First-principles data

We ran DFT (r2SCAN) on CdSr4Tl3 (I4/mmm) and found that its average volume per atom is 33.4 Å^3/atom.
When BaGdTe2 (P63/mmc) is calculated with DFT (r2SCAN), the average volume per atom is 36.1 Å^3/atom.
When AsGa3P2 (P3m1) ((0001) in-plane biaxial strain of -3%) is calculated with GFN1-xTB (tight binding), the average volume per atom is 22.0 Å^3/atom.
When B2Ni3 (P4/mbm) (under an applied pressure of 6 GPa) is calculated with DFT (r2SCAN), the average volume per atom is 8.1 Å^3/atom.
We ran DFT-PBEsol on CrLi2O4Rb (I-42m) (spin-polarized, FM) and found that its average volume per atom is 13.0 Å^3/atom.
When Ba3Pt4Bi4 (Imm2) is calculated with r2SCAN+rVV10, the average volume per atom is 28.8 Å^3/atom.
When AgBaBi (P63/mmc) is calculated with WC, the average volume per atom is 31.7 Å^3/atom. Measurements on it find a volume of 32.39 Å³/atom (diffraction).
We ran DFT (r2SCAN) on C3Mo2Sm2 (C2/m) and found that its average volume per atom is 15.6 Å^3/atom.
We ran DFT-PBEsol on CaCu4In (F-43m) (-1.5% axial strain in the [001] direction) and found that its average volume per atom is 15.1 Å^3/atom.
When Co4Mn2Pd (R3m) is calculated with DFT-PBEsol, the average volume per atom is 11.0 Å^3/atom.
When CdCl2Hg (R-3m) is calculated with r2SCAN+rVV10, the average volume per atom is 30.9 Å^3/atom.
When Sn8Ge7Si (P3m1) (+1% biaxial strain in the (11-20) plane) is calculated with GFN1-xTB (tight binding), the average volume per atom is 28.7 Å^3/atom.
We ran HISS on Chevrel-phase Mo3Te4 and found that its average volume per atom is 25.7 Å^3/atom. Experimentally, it has a volume of 24.94 Å³/atom (293 K, diffraction).
When Ag4Ca3Y (P4/mmm) is calculated with DFT (r2SCAN), the average volume per atom is 24.8 Å^3/atom.
When Al3As3In2P2 (Imm2) is calculated with PET-MAD-S 1.6 (machine-learned potential), the average volume per atom is 24.0 Å^3/atom.
We ran DFT-PBEsol on AlAs4GaIn2 (P-4m2) and found that its average volume per atom is 25.3 Å^3/atom.
We ran rVV10 on Mo3SSe5 (P3m1) and found that its average volume per atom is 20.7 Å^3/atom.
When Al5HfTi2 (I4/mmm) is calculated with DFT (r2SCAN), the average volume per atom is 16.4 Å^3/atom.
When AlGaIn2Sc8 (Imm2) is calculated with hybrid DFT (HSE06), the average volume per atom is 22.1 Å^3/atom.
When Cd4PbSe5 (Imm2) is calculated with DFT (r2SCAN), the average volume per atom is 30.8 Å^3/atom.
When CoNbRu3Ta3 (Amm2) is calculated with MACE-MPA-0 (machine-learned potential), the average volume per atom is 15.6 Å^3/atom.
When Gd2RuOsP2O2 (P-4m2) is calculated with DFT (r2SCAN), the average volume per atom is 16.0 Å^3/atom.
When Cu4MnNi3 (C2/m) is calculated with DFT (r2SCAN), the average volume per atom is 11.3 Å^3/atom.
We ran DFT (r2SCAN) on CuMg8Pd2 (C2/m) and found that its average volume per atom is 18.6 Å^3/atom.